{"formula": "β-Al0.5In0.5GaO3/β-Al0.5In0.25Ga1.25O3 interface, (010) orientation, at the in-plane lattice constant of β-Al0.25In0.25Ga1.5O3", "xc": "a dielectric-dependent hybrid + SOC", "electron barrier from the first layer into the second [eV]": 0.296, "calculated first layer's gap [eV]": 4.694, "calculated second layer's gap [eV]": 5.107}
{"formula": "gadolinium molybdenum oxide Gd3MoO7", "sg": "No. 19", "case": "300 K", "xc": "r2SCAN+U", "frequency below which heat is carried in 100 nm grains (50%) [cm-1]": 50, "frequency below which heat is carried in 100 nm grains (90%) [cm-1]": 290}
{"formula": "iridium vanadium oxide IrV3O9", "sg": "No. 15", "xc": "r2SCAN+U", "shear modulus [GPa]": 27.5, "Young's modulus [GPa]": 69.0, "Poisson ratio": 0.26, "density [g/cm³]": 4.07, "hydrostatic bulk modulus [GPa]": 44.9, "universal anisotropy index": 0.72}
{"formula": "FeZnRb4Cs2O5", "sg": "No. 8", "xc": "HSE06", "calculated least direct gap [eV]": 2.47}
{"formula": "CsNbS4", "sg": "C2/c", "xc": "HSE06", "calculated band gap [eV]": 1.68}
{"formula": "Zr-Fe-Pt-Bi compound Zr2FePtBi2", "sg": "No. 122", "xc": "r²SCAN", "largest longitudinal e [C/m²]": 1.14, "largest longitudinal d [pC/N]": 11.9, "largest shear d [pC/N]": 32.6, "size of hydrostatic d [pC/N]": 0.0, "largest longitudinal g [mV m/N]": 38.8, "largest thickness coupling k2 [%]": 2.2}
{"formula": "HfS2I2", "sg": "No. 12", "xc": "r2SCAN+rVV10", "electron mass (along b) [m_e]": 1.3, "electron mass (at 2° from [101]) [m_e]": 1.6, "electron mass (at 3° from [10−1]) [m_e]": 5.6}
{"formula": "MnFe2Pt9", "sg": "P4/mmm", "xc": "MACE-MPA-0 (machine-learned potential)", "remark": "not the ground state", "lowest optical phonon at the zone centre (negative if imaginary) [cm⁻¹]": 62.43}
{"formula": "BaZnBO3F", "sg": "No. 174", "xc": "r²SCAN", "energy of formation [eV per atom]": -2.81}
{"formula": "gamma-LiBO2", "case": "Be(B) center", "xc": "HSE06", "transition level above valence band (+1/-1) [eV]": 1.18, "transition level below conduction band (+1/-1) [eV]": 8.03}
{"formula": "PtAuZn2", "sg": "P4/mmm", "xc": "r²SCAN", "wavelength (dip in reflectance) [nm]": 480, "reflectance (dip in reflectance) [%]": 46}
{"formula": "TiTeSe4", "sg": "No. 10", "xc": "r2SCAN+rVV10", "energy above hull [meV/atom]": 27, "cohesive energy [eV/atom]": 3.67, "density [g/cm³]": 5.41, "formation energy with spin-orbit coupling [eV/atom]": -0.625}
{"formula": "CaAl6S4O28H12", "sg": "No. 166", "xc": "r2SCAN+rVV10", "layer electron affinity [eV]": 2.73, "layer thickness between outermost nuclei [Å]": 12.92, "layer strain when freed [%]": 0.0, "layer spacing in the crystal [Å]": 10.96, "shortest contact between layers [Å]": 1.91}
{"formula": "CuAg2P4O12", "sg": "No. 15", "xc": "r2SCAN+U", "field gradient Vzz (Ag) [×10²¹ V/m²]": 11.4, "field gradient's asymmetry (Ag)": 0.36, "field gradient Vzz (Cu) [×10²¹ V/m²]": -19.9, "field gradient's asymmetry (Cu)": 0.04, "quadrupole coupling size (Cu) [MHz]": 106, "highest NQR line (Cu) [MHz]": 53.0}
{"formula": "calcium bismuth aluminum oxide CaBiAlO4", "sg": "No. 63", "xc": "r²SCAN", "density [g/cm³]": 5.69}
{"formula": "Ti5Ge2As2", "sg": "No. 64", "xc": "r²SCAN", "field gradient Vzz (Ge) [×10²¹ V/m²]": 6.67, "field gradient's asymmetry (Ge)": 0.21, "quadrupole coupling size (Ge) [MHz]": 31.6, "highest NQR line (Ge) [MHz]": 5.25, "field gradient Vzz (As) [×10²¹ V/m²]": 4.78, "field gradient's asymmetry (As)": 0.70}
{"formula": "Cs2Hf(BO3)2", "sg": "R-3m", "xc": "r2SCAN+rVV10", "mean Bader charge (Cs) [e]": 0.85, "mean Bader charge (Hf) [e]": 2.79, "mean Bader charge (B) [e]": 2.41, "mean Bader charge (O) [e]": -1.55}
{"formula": "Rb3Sb2Br9", "sg": "No. 164", "case": "r2SCAN+rVV10 optimized structure", "expt.": "optical gap = 2.48 eV (at an unstated temperature)", "xc": "HSE06", "calculated band gap [eV]": 2.33}
{"formula": "manganese tungsten oxide Mn3WO6", "sg": "No. 148", "case": "300 K", "xc": "r2SCAN+U", "lattice thermal conductivity (a) [W/(m K)]": 2.1, "lattice thermal conductivity (b) [W/(m K)]": 2.1, "lattice thermal conductivity (c) [W/(m K)]": 1.8}
{"formula": "Pr4Na5Si4O16F", "sg": "No. 82", "xc": "r²SCAN", "distance to the next valence band [eV]": 0.00}
{"formula": "Sr4N2Se", "sg": "Cmcm", "case": "at 300 K", "xc": "r²SCAN", "lattice thermal conductivity within one 100 nm grain (a) [W/(m K)]": 1.7, "lattice thermal conductivity within one 100 nm grain (b) [W/(m K)]": 0.80, "lattice thermal conductivity within one 100 nm grain (c) [W/(m K)]": 1.1}
{"formula": "Zn4Ta2O9", "sg": "P-3c1", "xc": "HSE06", "energy of formation [eV per atom]": -2.17}
{"formula": "SnCl2", "sg": "P-3m1", "expt.": "SnCl2 (Pnma): band gap = 3.9 eV", "xc": "vdW-DF-cx", "calculated band gap [eV]": 1.96}
{"formula": "PbTc on amorphous ZrO2", "xc": "r²SCAN", "remark": "a learned potential made the glass; this method failed a lab check: effective work function on HfO₂", "effective work function [eV]": 4.070}